Computed values

## anti-Ruddlesden-Popper Ca4Sb2O (I4/mmm)
DFT (r2SCAN) results
atomic volume: 25.5 Å^3/atom
experiment: volume = 25.53 Å³/atom (diffraction)

## monoclinic FeCu5S4 (Pm)
DFT (r2SCAN) results
atomic volume: 15.8 Å^3/atom

## trigonal TiZr2Se6 (P-31m)
HSE06+D3 results
atomic volume: 24.7 Å^3/atom

## Y2C (P-3m1)
PET-OMat-S (machine-learned potential) results
atomic volume: 23.2 Å^3/atom
experiment: Y2C (R-3m): volume = 22.71 Å³/atom (diffraction)

## orthorhombic RuScY2 (Pnma)
DFT (r2SCAN) results
atomic volume: 25.1 Å^3/atom

## rock-salt MgSe (Fm-3m)
PET-MAD-S 1.6 (machine-learned potential) results
atomic volume: 20.5 Å^3/atom

## tetragonal HfAsSe (P4/nmm)
r2SCAN+rVV10 results
atomic volume: 19.3 Å^3/atom

## Li3Rh2PaS6 (C2/m)
DFT (r2SCAN) results
atomic volume: 17.1 Å^3/atom

## orthorhombic ditantalum pentoxide (Cmmm)
DFT (LDA) results
atomic volume: 13.5 Å^3/atom
experiment: Ta2O5 (Pmmm): volume = 12.73 Å³/atom (diffraction)

## monoclinic SnSc2SeS3 (Cm)
r2SCAN+SOC results
atomic volume: 24.6 Å^3/atom

## CsCl-type PtSc
DFT-PBEsol results
atomic volume: 17.3 Å^3/atom
experiment: volume = 17.45 Å³/atom (diffraction)

## hexagonal FeMnLa3S7 (P63)
DFT (r2SCAN) results
atomic volume: 22.9 Å^3/atom

## monoclinic Cs2BH4 (P21/m)
r2SCAN+rVV10 results
atomic volume: 29.3 Å^3/atom

## triclinic CrGaGeS5 (P-1)
r2SCAN+rVV10 results
atomic volume: 20.8 Å^3/atom

## monoclinic InSc4SeS2 (P2/m)
hybrid DFT (HSE06) results
atomic volume: 19.9 Å^3/atom

## Sr4ZnCdO6 (C2/m), at 2 GPa
PET-MAD-S 1.6 (machine-learned potential) results
atomic volume: 15.2 Å^3/atom